Crystal	Symmetry	System	measured	Method	Result
Ba2 Te3	P-1	temperature: 300 K	-	r2SCAN+rVV10	lattice thermal conductivity 1.2 W/(m K); isotopically pure lattice thermal conductivity 1.2 W/(m K); lattice thermal conductivity in 100 nm grains 0.91 W/(m K); lattice thermal diffusivity 1.2 mm²/s; isochoric heat capacity 0.98 MJ/(m³ K); heat capacity weighted anharmonic linewidth percent of frequency 4.9
Sr6GaN5	P63/mcm	at 300 K	-	r2SCAN	lattice thermal conductivity (a) 3.0 W/(m K); lattice thermal conductivity (b) 3.0 W/(m K); lattice thermal conductivity (c) 4.2 W/(m K)
InSe3	P1	at 600 K	-	r2SCAN+rVV10	lattice thermal conductivity (a) 1.1 W/(m K); lattice thermal conductivity (b) 0.40 W/(m K); lattice thermal conductivity (c) 0.57 W/(m K)
O6 Pt2 Sn1	C2/m	temperature: 300 K	-	r2SCAN+rVV10	lattice thermal conductivity (a) 41 W/(m K); lattice thermal conductivity (b) 100 W/(m K); lattice thermal conductivity (c) 34 W/(m K)
CuCoCrO4	P4122	at 600 K	-	r2SCAN+U	lattice thermal conductivity (a) 3.6 W/(m K); lattice thermal conductivity (b) 3.6 W/(m K); lattice thermal conductivity (c) 3.4 W/(m K)
Sb2S3 (antimony sulfide)	C2/m	temperature: 300 K	Sb2S3 (Pnma): thermal conductivity = 1.3 W/(m K) (300 K)	r2SCAN+rVV10	lattice thermal conductivity 1.5 W/(m K); isotopically pure lattice thermal conductivity 1.5 W/(m K); lattice thermal conductivity in 100 nm grains 1.2 W/(m K); lattice thermal diffusivity 1.1 mm²/s; isochoric heat capacity 1.34 MJ/(m³ K); heat capacity weighted anharmonic linewidth percent of frequency 6.5
Ba2Gd(CO3)2F3	Pbcn	at 600 K	-	r2SCAN	lattice thermal conductivity (a) 0.94 W/(m K); lattice thermal conductivity (b) 0.93 W/(m K); lattice thermal conductivity (c) 0.96 W/(m K)
Na4Cd2Si3O10	C2/c	at 600 K	-	r2SCAN	lattice thermal conductivity (a) 1.3 W/(m K); lattice thermal conductivity (b) 1.3 W/(m K); lattice thermal conductivity (c) 1.7 W/(m K)
Mo1 S2 Se2 W1	P3m1	temperature: 300 K	-	r2SCAN+rVV10	lattice thermal conductivity (a) 81 W/(m K); lattice thermal conductivity (b) 81 W/(m K); lattice thermal conductivity (c) 0.97 W/(m K)
inverse perovskite Sr3GeO	Pnma	temperature: 300 K	-	r2SCAN+rVV10	lattice thermal conductivity (a) 2.0 W/(m K); lattice thermal conductivity (b) 2.0 W/(m K); lattice thermal conductivity (c) 2.0 W/(m K)
K5CuPoO2	P4/mmm	at 300 K	-	r2SCAN+rVV10	lattice thermal conductivity (a) 1.8 W/(m K); lattice thermal conductivity (b) 1.8 W/(m K); lattice thermal conductivity (c) 1.5 W/(m K)
HP-KB3O5	C2/c	at 300 K	-	r2SCAN	lattice thermal conductivity 2.9 W/(m K); isotopically pure lattice thermal conductivity 2.9 W/(m K); lattice thermal conductivity in 100 nm grains 2.6 W/(m K); lattice thermal diffusivity 1.3 mm²/s; isochoric heat capacity 2.15 MJ/(m³ K); heat capacity weighted anharmonic linewidth percent of frequency 2.5